DFT results

We ran r²SCAN on In2GaAlSe4 (space group C2) and found that its atomic volume is 28 A^3/atom.

We ran rigid-ion Morse (force field) on LiNbO3-type MgSiO3 (P = 3 GPa) and found that its atomic volume is 9 A^3/atom. Experiment gives MgSiO3 (Pbca) at ambient pressure a volume of 10.39 Å³/atom (diffraction).

When SrTaO2 (space group C2/m) is calculated with r²SCAN, the atomic volume is 13 A^3/atom.

We ran r2SCAN+rVV10 on WOCl4 (space group I4) and found that its atomic volume is 23 A^3/atom. Experimentally, WOCl4 (I4) has a volume of 23.94 Å³/atom (diffraction).

We ran r2SCAN+rVV10 on Sc2Sn3N4 (space group R-3m) and found that its atomic volume is 15 A^3/atom.

We ran r²SCAN on Zr2Rh12P7 (space group P-3) and found that its atomic volume is 14 A^3/atom.

When half-Heusler LiMgAs is calculated with PET-MAD-S 1.6 (machine-learned potential), the atomic volume is 19 A^3/atom.

We ran SevenNet-0 (machine-learned potential) on Co3IrSb4Te4 (space group R3) and found that its atomic volume is 21 A^3/atom.

When Ni2Pt (space group Cmcm) is calculated with r²SCAN, the atomic volume is 12 A^3/atom.

We ran r2SCAN+U+rVV10 on Fe2O3 (space group C2/m) and found that its atomic volume is 11 A^3/atom. Measurements on Fe2O3 (R-3c) find a volume of 10.06 Å³/atom (diffraction).

When In2Se2TeS (space group Cm) ((1,1) superlattice) is calculated with PBEsol, the atomic volume is 26 A^3/atom.

We ran r²SCAN on Zr2WRe3 (space group P6_3/mmc) and found that its atomic volume is 18 A^3/atom.

We ran r²SCAN on Pd2Ag3Au4 (space group C2/m) and found that its atomic volume is 17 A^3/atom.

We ran r2SCAN+rVV10 on Mo5Se8 (space group R3m) and found that its atomic volume is 22 A^3/atom.

When YHf4N6 (space group Cmcm) is calculated with r²SCAN, the atomic volume is 12 A^3/atom.

When Cs4SiBr3 (space group I-43m) is calculated with r²SCAN, the atomic volume is 47 A^3/atom.